formula, space group, case, method, remark, heat of formation [eV/atom], measured
MgNb2O6, Pbcn, -, DFT (LDA), -, -3.1, "formation enthalpy = -2.966 eV/atom (powder, DSC heat of reaction of MgO with Nb2O5)"
Lu2Ru1.25Sn0.75O7, No. 227, random mixed crystal, DFT (r2SCAN), -, -2.6, -
Sc3TaRu4, I4/mmm, -, DFT (r2SCAN), -, -0.7, -
AgAuZn, No. 8, -, DFT (r2SCAN), -, -0.1, -
Ruddlesden–Popper potassium tetrafluoronickelate(II), -, -, r2SCAN+U, -, -2.8, -
ilmenite zinc metastannate, -, -, r2SCANh, -, -1.7, -
ScAg2In, No. 194, -, DFT (r2SCAN), -, -0.3, -
RhP2, Pnnm, -, DFT (r2SCAN), -, -0.7, -
BaPd2Sb2, I4/mmm, -, DFT (LDA), -, -0.8, -
Au2Ga2P2SbAs, No. 3, -, DFT-PBEsol, -, 0.0, -
Be11GeSe12, No. 162, -, DFT (r2SCAN), -, -0.4, -
Ti6Sn2O, I4/mmm, -, DFT (r2SCAN), -, -0.9, -
Y3N2S, P63/mmc, -, DFT (r2SCAN), -, -2.1, -
Zr6CuAg, No. 200, -, r2SCAN+SOC, -, 0.0, -
Cs2TeCl4Br2, No. 139, -, DFT (LDA), doubtful: it includes the strain energy of another functional's geometry, -1.5, -
cubic perovskite strontium stannate, -, -, DFT (r2SCAN), -, -2.4, -